composition, source, unit-cell volume
"GeO2 (tetragonal, P42/mnm, Z = 2)", experimental, "55.33 Å³, or 9.22 Å³ per atom"
"UTePb2O8 (P21/c, 24 atoms per cell, 296 K, diffraction)", experimental, "354.6 Å³, or 14.77 Å³ per atom"
"C5H9O3N (P21/c, Z = 4, 295 K, diffraction)", experimental, "620.6 Å³, or 8.62 Å³ per atom"
"WB2 (W2B5 type, P63/mmc, 12 atoms per cell, arc-melted, X-ray powder diffraction)", experimental, "107.1 Å³, or 8.92 Å³ per atom"
"H11C6S7N (Pna21, 100 atoms per cell, 293 K, diffraction)", experimental, "1375 Å³, or 13.75 Å³ per atom"
"Mg3Ca(CO3)4 (huntite, R32, hexagonal axes, 60 atoms per cell)", experimental, "611.9 Å³, or 10.20 Å³ per atom"
"C9H15NO7S (P1, 33 atoms per cell, 150 K, diffraction)", experimental, "291.1 Å³, or 8.82 Å³ per atom"
"ErCu2Ge2 (CeAl2Ga2 type, I4/mmm, Z = 2)", experimental, "165.3 Å³, or 16.53 Å³ per atom"
"SrCo2P2 (ThCr2Si2 type, I4/mmm, 10 atoms per cell)", experimental, "167.1 Å³, or 16.71 Å³ per atom"
"CsYZnTe3 (Cmcm, Z = 4, 153 K, X-ray diffraction)", experimental, "851.1 Å³, or 35.46 Å³ per atom"
"K2H4OsO6 (I4/mmm, 26 atoms per cell, 173 K, diffraction)", experimental, "293.8 Å³, or 11.30 Å³ per atom"
"KUCuS3 (Cmcm, 24 atoms per cell, 293 K, diffraction)", experimental, "567.8 Å³, or 23.66 Å³ per atom"
"UN (Fm-3m, Z = 4, diffraction)", experimental, "116.5 Å³, or 14.56 Å³ per atom"
"Ce2PdIn8 (tetragonal Ho2CoGa8 type, P4/mmm, 11 atoms per cell, single crystal, single-crystal X-ray diffraction)", experimental, "268.2 Å³, or 24.38 Å³ per atom"
"CsTiAsO5 (Pna21, Z = 8, 297 K, diffraction)", experimental, "989.8 Å³, or 15.47 Å³ per atom"
"Mo6Co6C (eta (filled Ti2Ni type), Fd-3m, Z = 8)", experimental, "1294 Å³, or 12.44 Å³ per atom"
"Mg3Ca(CO3)4 (huntite, rhombohedral, R32, hexagonal axes, Z = 3)", experimental, "610.6 Å³, or 10.18 Å³ per atom"
"Sm3S4 (I-43d, 28 atoms per cell, diffraction)", experimental, "614.1 Å³, or 21.93 Å³ per atom"
"LaBO3 (Pnma, Z = 4, diffraction)", experimental, "250.4 Å³, or 12.52 Å³ per atom"
"NdPt2 (C15 Cu2Mg type, Fd-3m, 24 atoms per cell)", experimental, "455.5 Å³, or 18.98 Å³ per atom"
"PrCu2Si2 (ThCr2Si2 type, I4/mmm, 10 atoms per cell, powder, 300 K, X-ray diffraction)", experimental, "165.7 Å³, or 16.57 Å³ per atom"
"LaNi3 (R-3m, hexagonal axes, Z = 9)", experimental, "562 Å³, or 15.61 Å³ per atom"
"CsTb2Ag3Se5 (Cmcm, 44 atoms per cell, diffraction)", experimental, "1150 Å³, or 26.14 Å³ per atom"
"CaPb3 (Pm-3m, 4 atoms per cell, X-ray diffraction)", experimental, "117.7 Å³, or 29.43 Å³ per atom"